| crystal | space group | method | electronic band gap at the r2SCAN level without SOC [eV] | experimental value |
|---|---|---|---|---|
| BiAuO3 | Pbcm | DFT (r2SCAN) | 0.99 | - |
| RbLiSeCl6 | P312 | DFT (r2SCAN) | 3.28 | - |
| La2WN4 | Fddd | DFT (r2SCAN) | 1.85 | - |
| K3NaZr2O6 | C2/m | DFT (r2SCAN) | 4.81 | - |
| Na₃AgH₄ | Pmn2₁, No. 31 | DFT (r2SCAN) | 2.96 | - |
| RbTlBeBr4 | P21/m | DFT (r2SCAN) | 4.64 | - |
| CsYGeBr₆ | P312, No. 149 | DFT (r2SCAN) | 3.87 | - |
| LaYS₃ | P2₁/m, No. 11 | DFT (r2SCAN) | 1.11 | band gap = 2.0 eV (at an unstated temperature) |
| Cs₂LiAuCl₆ | I4/mmm, No. 139 | DFT (r2SCAN) | 1.48 | - |
| C₂₆H₂₀N₆O₁₂ | P1̄, No. 2 | DFT (r2SCAN) | 2.09 | - |
| Sr₄V₂O₄(Se₂O₅)(SeO₃)₄ | Fdd2, No. 43 | DFT (r2SCAN) | 3.00 | band gap = 2.66 eV (powder, UV-vis diffuse reflectance) |
| lithium formate monohydrate (CH₃LiO₃) | - | DFT (r2SCAN) | 5.87 | - |
| BaBi2O6 | P-31m | DFT (r2SCAN) | 1.92 | optical gap = 2.6 eV (diffuse reflectance) |
| C₁₂H₂₂O₆Zn | P1̄, No. 2 | DFT (r2SCAN) | 3.30 | - |
| K₂Ca(TeO₃)₂ | R3̄m, No. 166 | DFT (r2SCAN) | 4.07 | - |
| Sr₂HCl₂F | P4̄m2, No. 115 | DFT (r2SCAN) | 4.91 | - |
| C4H6LiN3O6 | P-1 | DFT (r2SCAN) | 3.93 | - |
| Bi₂GaSe₄Cl | C2/m, No. 12 | DFT (r2SCAN) | 1.20 | - |
| Rb₂UHfO₆ | Fm3̄m, No. 225 | DFT (r2SCAN) | 2.19 | - |
| Cs2NaBiCl6 | R-3 | DFT (r2SCAN) | 4.21 | Cs2NaBiCl6 (Fm-3m): optical gap = 3.1 eV (powder, diffuse reflectance) |